Calculated properties

At the r2SCAN level, LiAgIn<sub>2</sub>Se<sub>4</sub> [#82] shows a V/N of 27 Å³ per atom. At the rigid-ion Morse (force field) level, ordered Mg<sub>0.5</sub>Zn<sub>0.5</sub>O [#115] (+1% equibiaxial strain in (001)) shows a V/N of 12 Å³ per atom. At the PBEsol level, BaAuIn3 [I4mm] (-1% biaxial strain in the (110) plane) shows a V/N of 27 Å³ per atom. At the PBEsol level, MgPb2SSe2 [Cmc21] shows a V/N of 26 Å³ per atom. According to PET-OMAD-S (machine-learned potential), SrMg<sub>2</sub>Hg<sub>6</sub> [#71] (+2.4% equibiaxial strain in (001)) (remark: doubtful: it relaxed to a cell whose proportions differ from the given one's by over 8%) has a V/N of 24 Å³ per atom. According to r2SCAN, MgInGaS<sub>4</sub> [#82] has a V/N of 24 Å³ per atom. At the BEEF-vdW level, ordered Zn<sub>0.25</sub>Hg<sub>0.75</sub>Te [#215] shows a V/N of 36 Å³ per atom. At the optB88-vdW level, NiAs-type SnCu [P63/mmc] (+2.4% biaxial strain in the (10-10) plane) shows a V/N of 21 Å³ per atom. In the lab, unstrained SnCu (P63/mmc) shows a volume of 19.33 Å³/atom (diffraction). At the optB88-vdW level, CsErZnTe<sub>3</sub> [#63] shows a V/N of 36 Å³ per atom. When it is measured, the volume is 35.01 Å³/atom (153 K, diffraction). According to r2SCAN, PdSO4 [P42/m] has a V/N of 14 Å³ per atom. At the PET-OMat-S (machine-learned potential) level, rock-salt MgSe [Fm-3m] (+2.4% uniaxial strain along [001]) shows a V/N of 21 Å³ per atom. According to r2SCAN, Co2Pt3Cu [P4/mmm] has a V/N of 13 Å³ per atom. At the r²SCAN+rVV10 level, C<sub>6</sub>H<sub>6</sub>BIO<sub>2</sub> [#2] shows a V/N of 12 Å³ per atom. When it is measured, the volume is 12.37 Å³/atom (193 K, diffraction). At the r2SCAN level, HfZr<sub>2</sub>Zn<sub>3</sub> [#123] shows a V/N of 18 Å³ per atom. According to PBEsol, AgRh<sub>3</sub>Cu<sub>6</sub> [#6] has a V/N of 13 Å³ per atom. At the r2SCAN level, ScTaN<sub>2</sub> [#160] shows a V/N of 11 Å³ per atom. At the HSE06 level, BaAg<sub>2</sub>GeSSe<sub>3</sub> [#1] shows a V/N of 26 Å³ per atom. At the r²SCAN+rVV10 level, RbAuS<sub>3</sub> [#15] shows a V/N of 27 Å³ per atom. According to rev-vdW-DF2, Br<sub>3</sub>F [#36] has a V/N of 27 Å³ per atom. At the r2SCAN level, CaCu5-type LaCu<sub>5</sub> shows a V/N of 16 Å³ per atom. At the PET-OMat-S (machine-learned potential) level, MgCd6S7 [R3m] (+0.75% biaxial strain in the (0001) plane) shows a V/N of 26 Å³ per atom. At the HSE06 level, TiAlC<sub>2</sub> [#123] shows a V/N of 10 Å³ per atom. According to r²SCAN0, LiNbRhIn [#216] has a V/N of 15 Å³ per atom. At the r²SCAN+rVV10 level, Sr<sub>11</sub>P<sub>10</sub> [#139] shows a V/N of 26 Å³ per atom.